First-principles data

## Ta4GaC2 (Cmcm)
r2SCAN results
unscreened plasma frequency: 3.34 eV
rms Fermi velocity ⟨v_F²⟩^(1/2): 4.03 ×10⁵ m/s
resistivity–mean free path product (ρλ): 20.0 ×10⁻¹⁶ Ω m²
minimum plasma energy ħω_p: 2.62 eV
maximum plasma energy ħω_p: 3.84 eV
figure of merit ρλ along the optimal transport axis: 15.8 ×10⁻¹⁶ Ω m²

## Cr₃Ni₂Rh₆ intermetallic (No. 2)
r2SCAN results
unscreened plasma frequency: 2.53 eV
rms Fermi velocity ⟨v_F²⟩^(1/2): 1.81 ×10⁵ m/s
resistivity–mean free path product (ρλ): 15.5 ×10⁻¹⁶ Ω m²
minimum plasma energy ħω_p: 2.25 eV
maximum plasma energy ħω_p: 2.83 eV
figure of merit ρλ along the optimal transport axis: 13.4 ×10⁻¹⁶ Ω m²

## Mg₄AgIn₅ intermetallic (No. 123)
r2SCAN results
unscreened plasma frequency: 7.60 eV
rms Fermi velocity ⟨v_F²⟩^(1/2): 11.9 ×10⁵ m/s
resistivity–mean free path product (ρλ): 10.8 ×10⁻¹⁶ Ω m²
minimum plasma energy ħω_p: 6.50 eV
maximum plasma energy ħω_p: 8.10 eV
figure of merit ρλ along the optimal transport axis: 9.75 ×10⁻¹⁶ Ω m²

## MnPd₉Cu₂ intermetallic (No. 123)
r2SCAN results
unscreened plasma frequency: 5.64 eV
rms Fermi velocity ⟨v_F²⟩^(1/2): 4.44 ×10⁵ m/s
resistivity–mean free path product (ρλ): 8.65 ×10⁻¹⁶ Ω m²
minimum plasma energy ħω_p: 5.53 eV
maximum plasma energy ħω_p: 5.69 eV
figure of merit ρλ along the optimal transport axis: 8.50 ×10⁻¹⁶ Ω m²

## Sr₂Ag₅Ga₅ intermetallic (No. 47)
r2SCAN results
unscreened plasma frequency: 5.53 eV
rms Fermi velocity ⟨v_F²⟩^(1/2): 8.17 ×10⁵ m/s
resistivity–mean free path product (ρλ): 14.2 ×10⁻¹⁶ Ω m²
minimum plasma energy ħω_p: 4.80 eV
maximum plasma energy ħω_p: 6.04 eV
figure of merit ρλ along the optimal transport axis: 12.6 ×10⁻¹⁶ Ω m²

## Zr2PSe2 (R-3m)
r2SCAN+rVV10 results
unscreened plasma frequency: 3.70 eV
rms Fermi velocity ⟨v_F²⟩^(1/2): 6.30 ×10⁵ m/s
resistivity–mean free path product (ρλ): 23.2 ×10⁻¹⁶ Ω m²
minimum plasma energy ħω_p: 1.56 eV
maximum plasma energy ħω_p: 4.40 eV
figure of merit ρλ along the optimal transport axis: 16.5 ×10⁻¹⁶ Ω m²

## Pd₂CuAu₃In₃ intermetallic (No. 189)
r2SCAN results
unscreened plasma frequency: 6.34 eV
rms Fermi velocity ⟨v_F²⟩^(1/2): 10.0 ×10⁵ m/s
resistivity–mean free path product (ρλ): 12.7 ×10⁻¹⁶ Ω m²
minimum plasma energy ħω_p: 6.05 eV
maximum plasma energy ħω_p: 6.47 eV
figure of merit ρλ along the optimal transport axis: 12.7 ×10⁻¹⁶ Ω m²

## manganese silicide (Mn₅Si) (No. 123)
r2SCAN results
unscreened plasma frequency: 3.47 eV
rms Fermi velocity ⟨v_F²⟩^(1/2): 3.29 ×10⁵ m/s
resistivity–mean free path product (ρλ): 14.5 ×10⁻¹⁶ Ω m²
minimum plasma energy ħω_p: 2.66 eV
maximum plasma energy ħω_p: 3.81 eV
figure of merit ρλ along the optimal transport axis: 12.0 ×10⁻¹⁶ Ω m²

## Ni₄RhAl₅ intermetallic (No. 123)
r2SCAN results
unscreened plasma frequency: 5.78 eV
rms Fermi velocity ⟨v_F²⟩^(1/2): 6.41 ×10⁵ m/s
resistivity–mean free path product (ρλ): 9.77 ×10⁻¹⁶ Ω m²
minimum plasma energy ħω_p: 5.39 eV
maximum plasma energy ħω_p: 5.96 eV
figure of merit ρλ along the optimal transport axis: 9.35 ×10⁻¹⁶ Ω m²

## YAu₃Ga₂ intermetallic (No. 12)
r2SCAN results
unscreened plasma frequency: 4.28 eV
rms Fermi velocity ⟨v_F²⟩^(1/2): 6.66 ×10⁵ m/s
resistivity–mean free path product (ρλ): 19.0 ×10⁻¹⁶ Ω m²
minimum plasma energy ħω_p: 3.22 eV
maximum plasma energy ħω_p: 5.15 eV
figure of merit ρλ along the optimal transport axis: 13.5 ×10⁻¹⁶ Ω m²

## HoPt₃ intermetallic (No. 221)
r2SCAN results
unscreened plasma frequency: 4.98 eV
rms Fermi velocity ⟨v_F²⟩^(1/2): 4.67 ×10⁵ m/s
resistivity–mean free path product (ρλ): 10.7 ×10⁻¹⁶ Ω m²

## La3AgAl3Si2 (P-62m)
r2SCAN results
unscreened plasma frequency: 2.69 eV
rms Fermi velocity ⟨v_F²⟩^(1/2): 3.71 ×10⁵ m/s
resistivity–mean free path product (ρλ): 26.8 ×10⁻¹⁶ Ω m²
minimum plasma energy ħω_p: 2.03 eV
maximum plasma energy ħω_p: 2.97 eV
figure of merit ρλ along the optimal transport axis: 23.1 ×10⁻¹⁶ Ω m²

## Sc₂GeTe (No. 166)
r2SCAN results
unscreened plasma frequency: 2.19 eV
rms Fermi velocity ⟨v_F²⟩^(1/2): 5.77 ×10⁵ m/s
resistivity–mean free path product (ρλ): 59.8 ×10⁻¹⁶ Ω m²
minimum plasma energy ħω_p: 2.08 eV
maximum plasma energy ħω_p: 2.24 eV
figure of merit ρλ along the optimal transport axis: 57.5 ×10⁻¹⁶ Ω m²

## Zr₃Pd₄ intermetallic (No. 148)
r2SCAN results
unscreened plasma frequency: 2.65 eV
rms Fermi velocity ⟨v_F²⟩^(1/2): 2.99 ×10⁵ m/s
resistivity–mean free path product (ρλ): 22.0 ×10⁻¹⁶ Ω m²
minimum plasma energy ħω_p: 2.33 eV
maximum plasma energy ħω_p: 3.20 eV
figure of merit ρλ along the optimal transport axis: 15.6 ×10⁻¹⁶ Ω m²

## LaPt2Zn3 (C2/m)
r2SCAN results
unscreened plasma frequency: 4.15 eV
rms Fermi velocity ⟨v_F²⟩^(1/2): 5.61 ×10⁵ m/s
resistivity–mean free path product (ρλ): 17.0 ×10⁻¹⁶ Ω m²
minimum plasma energy ħω_p: 3.04 eV
maximum plasma energy ħω_p: 5.20 eV
figure of merit ρλ along the optimal transport axis: 11.0 ×10⁻¹⁶ Ω m²

## plutonium iron silicide (PuFe₂Si₂) (No. 12)
r2SCAN results
unscreened plasma frequency: 2.28 eV
rms Fermi velocity ⟨v_F²⟩^(1/2): 1.92 ×10⁵ m/s
resistivity–mean free path product (ρλ): 19.9 ×10⁻¹⁶ Ω m²
minimum plasma energy ħω_p: 2.00 eV
maximum plasma energy ħω_p: 2.55 eV
figure of merit ρλ along the optimal transport axis: 16.6 ×10⁻¹⁶ Ω m²

## YAgIn₂ intermetallic (No. 123)
r2SCAN results
unscreened plasma frequency: 5.80 eV
rms Fermi velocity ⟨v_F²⟩^(1/2): 7.22 ×10⁵ m/s
resistivity–mean free path product (ρλ): 11.4 ×10⁻¹⁶ Ω m²
minimum plasma energy ħω_p: 5.20 eV
maximum plasma energy ħω_p: 6.08 eV
figure of merit ρλ along the optimal transport axis: 10.4 ×10⁻¹⁶ Ω m²

## Zr₅Pt intermetallic (No. 8)
r2SCAN results
unscreened plasma frequency: 2.78 eV
rms Fermi velocity ⟨v_F²⟩^(1/2): 2.23 ×10⁵ m/s
resistivity–mean free path product (ρλ): 15.7 ×10⁻¹⁶ Ω m²
minimum plasma energy ħω_p: 2.30 eV
maximum plasma energy ħω_p: 3.47 eV
figure of merit ρλ along the optimal transport axis: 10.7 ×10⁻¹⁶ Ω m²

## MgRhZn₄ intermetallic (No. 216)
r2SCAN results
unscreened plasma frequency: 5.06 eV
rms Fermi velocity ⟨v_F²⟩^(1/2): 6.30 ×10⁵ m/s
resistivity–mean free path product (ρλ): 12.4 ×10⁻¹⁶ Ω m²

## lanthanum cobalt nickel carbide (La₂CoNiC) (No. 123)
r2SCAN results
unscreened plasma frequency: 3.06 eV
rms Fermi velocity ⟨v_F²⟩^(1/2): 3.81 ×10⁵ m/s
resistivity–mean free path product (ρλ): 21.4 ×10⁻¹⁶ Ω m²
minimum plasma energy ħω_p: 2.77 eV
maximum plasma energy ħω_p: 3.19 eV
figure of merit ρλ along the optimal transport axis: 19.2 ×10⁻¹⁶ Ω m²

## platinum telluride (PtTe₂) (No. 62)
r2SCAN+rVV10 results
unscreened plasma frequency: 3.35 eV
rms Fermi velocity ⟨v_F²⟩^(1/2): 5.48 ×10⁵ m/s
resistivity–mean free path product (ρλ): 25.1 ×10⁻¹⁶ Ω m²
minimum plasma energy ħω_p: 3.11 eV
maximum plasma energy ħω_p: 3.62 eV
figure of merit ρλ along the optimal transport axis: 22.2 ×10⁻¹⁶ Ω m²
experimental value: PtTe2 (P-3m1): plasma energy = 3.43 eV (in the basal plane, 10 K, Drude-Lorentz fit to infrared conductivity)

## Mg₂Al intermetallic (No. 189)
r2SCAN results
unscreened plasma frequency: 6.77 eV
rms Fermi velocity ⟨v_F²⟩^(1/2): 9.78 ×10⁵ m/s
resistivity–mean free path product (ρλ): 11.3 ×10⁻¹⁶ Ω m²
minimum plasma energy ħω_p: 6.36 eV
maximum plasma energy ħω_p: 7.52 eV
figure of merit ρλ along the optimal transport axis: 9.25 ×10⁻¹⁶ Ω m²

## TaNiRhCu (I-4m2)
r2SCAN results
unscreened plasma frequency: 4.77 eV
rms Fermi velocity ⟨v_F²⟩^(1/2): 5.09 ×10⁵ m/s
resistivity–mean free path product (ρλ): 11.5 ×10⁻¹⁶ Ω m²
minimum plasma energy ħω_p: 4.12 eV
maximum plasma energy ħω_p: 5.85 eV
figure of merit ρλ along the optimal transport axis: 7.84 ×10⁻¹⁶ Ω m²

## Ta4Fe3 (P6/mmm)
r2SCAN results
unscreened plasma frequency: 3.98 eV
rms Fermi velocity ⟨v_F²⟩^(1/2): 3.60 ×10⁵ m/s
resistivity–mean free path product (ρλ): 12.0 ×10⁻¹⁶ Ω m²
minimum plasma energy ħω_p: 3.53 eV
maximum plasma energy ħω_p: 4.76 eV
figure of merit ρλ along the optimal transport axis: 8.44 ×10⁻¹⁶ Ω m²

## SrRhCu intermetallic (No. 12)
r2SCAN results
unscreened plasma frequency: 3.17 eV
rms Fermi velocity ⟨v_F²⟩^(1/2): 3.89 ×10⁵ m/s
resistivity–mean free path product (ρλ): 21.0 ×10⁻¹⁶ Ω m²
minimum plasma energy ħω_p: 2.08 eV
maximum plasma energy ħω_p: 4.05 eV
figure of merit ρλ along the optimal transport axis: 11.8 ×10⁻¹⁶ Ω m²

## Ti10O13 (C2/m)
r2SCAN+U results
unscreened plasma frequency: 2.06 eV
rms Fermi velocity ⟨v_F²⟩^(1/2): 4.55 ×10⁵ m/s
resistivity–mean free path product (ρλ): 54.2 ×10⁻¹⁶ Ω m²
minimum plasma energy ħω_p: 0.06 eV
maximum plasma energy ħω_p: 3.31 eV
figure of merit ρλ along the optimal transport axis: 22.3 ×10⁻¹⁶ Ω m²

## HfNbCu (P4/nmm)
r2SCAN results
unscreened plasma frequency: 5.33 eV
rms Fermi velocity ⟨v_F²⟩^(1/2): 4.96 ×10⁵ m/s
resistivity–mean free path product (ρλ): 8.87 ×10⁻¹⁶ Ω m²
minimum plasma energy ħω_p: 3.59 eV
maximum plasma energy ħω_p: 6.02 eV
figure of merit ρλ along the optimal transport axis: 6.96 ×10⁻¹⁶ Ω m²

## Ca₂Pt₄Ga₃Bi intermetallic (No. 115)
r2SCAN results
unscreened plasma frequency: 3.82 eV
rms Fermi velocity ⟨v_F²⟩^(1/2): 5.63 ×10⁵ m/s
resistivity–mean free path product (ρλ): 20.6 ×10⁻¹⁶ Ω m²
minimum plasma energy ħω_p: 3.24 eV
maximum plasma energy ħω_p: 4.08 eV
figure of merit ρλ along the optimal transport axis: 17.4 ×10⁻¹⁶ Ω m²

## Ag₇Au₅ intermetallic (No. 12)
r2SCAN results
unscreened plasma frequency: 7.55 eV
rms Fermi velocity ⟨v_F²⟩^(1/2): 12.2 ×10⁵ m/s
resistivity–mean free path product (ρλ): 10.8 ×10⁻¹⁶ Ω m²
minimum plasma energy ħω_p: 7.21 eV
maximum plasma energy ħω_p: 7.83 eV
figure of merit ρλ along the optimal transport axis: 10.1 ×10⁻¹⁶ Ω m²

## manganese iron indium carbide (Mn₂FeInC) (No. 123)
r2SCAN results
unscreened plasma frequency: 1.90 eV
rms Fermi velocity ⟨v_F²⟩^(1/2): 2.95 ×10⁵ m/s
resistivity–mean free path product (ρλ): 42.5 ×10⁻¹⁶ Ω m²

## barium palladium thallium bromide (Ba₆Pd₂TlBr₃) (No. 12)
r2SCAN+rVV10 results
unscreened plasma frequency: 1.39 eV
rms Fermi velocity ⟨v_F²⟩^(1/2): 2.43 ×10⁵ m/s
resistivity–mean free path product (ρλ): 71.0 ×10⁻¹⁶ Ω m²
minimum plasma energy ħω_p: 0.72 eV
maximum plasma energy ħω_p: 1.86 eV
figure of merit ρλ along the optimal transport axis: 43.1 ×10⁻¹⁶ Ω m²

## Y6SnTe2Se3 (C2/m)
r2SCAN+rVV10 results
unscreened plasma frequency: 3.60 eV
rms Fermi velocity ⟨v_F²⟩^(1/2): 5.84 ×10⁵ m/s
resistivity–mean free path product (ρλ): 22.9 ×10⁻¹⁶ Ω m²
minimum plasma energy ħω_p: 3.18 eV
maximum plasma energy ħω_p: 3.83 eV
figure of merit ρλ along the optimal transport axis: 20.1 ×10⁻¹⁶ Ω m²